First-principles data

According to DFT (r2SCAN), Ga12NiDy4 in Im-3m, No. 229 has a 4p orbital population per Ga atom (occupied states) of 2.0 and an occupied Ga 4p band center relative to the Fermi level of -3.49 eV. At the DFT (r2SCAN) level, AgIrSr2C in P4/mmm, No. 123 shows a V/N of 23.4 Å^3/atom. According to r2SCAN+rVV10, Im-3m Na(100) on Pnma Cr3C2(001), fit 3 has a W_sep of 1.27 J m⁻², a shortest interatomic distance across the interface of 2.70 angstrom and a ΔΦ (Na relative to Cr3C2) of -2.14 eV. At the r2SCAN0 level, C in Fd-3m (on the r2SCAN structure) shows a calculated E_gap of 6.15 eV. In the lab, C (Fd-3m) shows a band gap of 5.4 eV (diamond, 300 K). According to r2SCAN+rVV10 shifted to the HSE06 gap, PbInBr2F in Pmmn has a direct-transition absorption onset at α = 1 × 10⁴ cm⁻¹ of 3.09 eV, a calculated blueshift of the absorption onset from the bandgap of 0.09 eV, a direct-transition absorption onset at α = 10 × 10⁴ cm⁻¹ of 3.55 eV, a direct-transition absorption coefficient α(589 nm) of 0.00 per μm and an ideal solar conversion efficiency of a 0.5 micron thick PV cell without phonon-assisted absorption of 3.4 %. At the revPBE+D3 level, In4Te3 in Pnnm shows a calculated minimum vertical gap between the valence and conduction bands of 0.12 eV. When In4Te3 (Pnnm) is measured, the band gap is 0.48 eV. According to r2SCAN+U, trivanadium heptoxide (V3O7) in C2/c, No. 15 has a 3d orbital population per V atom (occupied states) of 2.9, an occupied V 3d band center relative to the valence band maximum of -4.30 eV, a 2p orbital population per O atom (occupied states) of 4.7 and an occupied O 2p band center relative to the valence band maximum of -3.73 eV. At the DFT (r2SCAN) level, Zr2SbP in P63/mmc, No. 194 shows a dω_max/dP of 4.7 cm-1/GPa, a Grueneisen coefficient of the highest-lying vibrational mode of 1.52, a minimum mode Grüneisen parameter for frequencies at or above 50 cm-1 of 1.2 and a B of 120 GPa. At the DFT (r2SCAN) level, Cs2SiH5F in I4mm shows an ab-plane hole mass of 3.0 m0 and a c-axis hole mass m_h,c of 2.8 m0. At the mBEEF level, tin (Sn) in Pm-3n, No. 223 shows an electronic density of states near the Fermi level (within about 0.2 eV) of 0.557 states/eV per atom. At the PET-OMat-S (machine-learned potential) level, Au5Fe in Cmmm, No. 65 (remark: without LO-TO splitting) shows a highest phonon wavenumber at q = 0 (without LO–TO splitting) of 150 cm^-1. According to r2SCAN+rVV10 shifted to the HSE06 gap, C12H6N2S4 in P21/c has a refractive index at 589 nm in a direction 46° from the a axis of 2.15, a refractive index at 22° from [001] at a wavelength of 589 nm of 2.20 and a refractive index along the b axis at 589 nm of 3.32. According to DFT (r2SCAN), PdRhY2 in Fm-3m, No. 225 has a stiffness coefficient c11 of 158 GPa, a stiffness coefficient c12 of 80.5 GPa and a stiffness coefficient c44 of 33.8 GPa. According to BEEF-vdW, Zn2HgSeTe2 in Imm2, No. 44 (+0.5% uniaxial strain along [010]) has a V/N of 30.7 Å^3/atom. At the DFT (r2SCAN) level, Au in Im-3m shows a mass per unit volume of 18.56 g/cm³, a formation energy ΔE_cp relative to the most competing phases of 22 meV per atom, an atomisation energy per atom of 3.37 eV/atom and a DOS at E_F of 0.27 per eV per atom. In the lab, Au (Fm-3m) shows a cohesive energy of 3.78 eV per atom (0 K). In the lab, Au (fc cubic, Fm-3m) shows a density of 19.3 g/cm³ (293 K). According to r2SCAN with HSE06's shift, Al0.54B0.26Si0.2O1.48N0.08 glass (remark: a learned potential made the glass) has a calculated Tauc band gap of 6.380 eV and a refractive index at a wavelength of 633 nm of 1.603. At the hybrid DFT (HSE06) level, the N_{O}-N_{O} associate in copper(I) oxide (Cu2O) in Pn-3m, No. 224 shows a pair binding energy (positive means attraction) for N_{O}⁰ + N_{O}⁺ -> (N_{O}-N_{O})⁺ of 0.19 eV, a pair binding energy (positive means attraction) for N_{O}⁰ + N_{O}⁰ -> (N_{O}-N_{O})⁰ of 0.14 eV, a pair binding energy (positive means attraction) for N_{O}⁻ + N_{O}⁰ -> (N_{O}-N_{O})⁻ of 0.24 eV and a pair binding energy (positive means attraction) for N_{O}⁻ + N_{O}⁻ -> (N_{O}-N_{O})²⁻ of -0.39 eV. According to DFT (r2SCAN), ZrV6Sn6 in P6/mmm has a Weiss temperature θ_W of -849 K. According to r2SCAN with HSE06 band edges, LaC2 on top of AlSb(001) (remark: this method failed its lab check) has an electron injection barrier of 0.51 eV and a hole injection barrier of 1.06 eV. According to r2SCAN+U, VHf2Ba3O9 in C2/m, No. 12 (at 300 K) has a κ_lat (a axis) of 5.6 W/(m·K), a lattice contribution to the b-axis thermal conductivity of 5.1 W/(m·K) and a lattice thermal conductivity along the c axis of 5.4 W/(m·K). At the AFQMC level, Al2InP2Sb in Cm, No. 8 shows an atomisation energy per atom of 3.738 eV/atom. At the DFT (r2SCAN) level, TaTmSr2O6 in P21/c, No. 14 shows a largest eigenvalue of κ_lat (r2SCAN, phonon BTE, T = 300 K) of 3.54 W/(m·K). According to DFT (r2SCAN), AlIn2N3 in Cmc21, No. 36 has a mass per unit volume of 6.08 g/cm³, a formation energy ΔE_cp relative to the most competing phases of 12 meV per atom and an atomisation energy per atom of 4.39 eV/atom. According to r2SCAN+rVV10, B2O3–MgO–SiO2–CaO glass (34.2 mol% B2O3, 34.9 mol% MgO, 17.4 mol% SiO2, 13.4 mol% CaO) (remark: a learned potential made the glass) has a minimum thermal conductivity at 300 K (Cahill-Pohl model) of 1.2 W/(m·K), a κ_min (Cahill-Pohl, high-T limit) of 1.4 W/(m·K), a v_L of 6.17 km/s and a transverse sound velocity v_t of 3.24 km/s.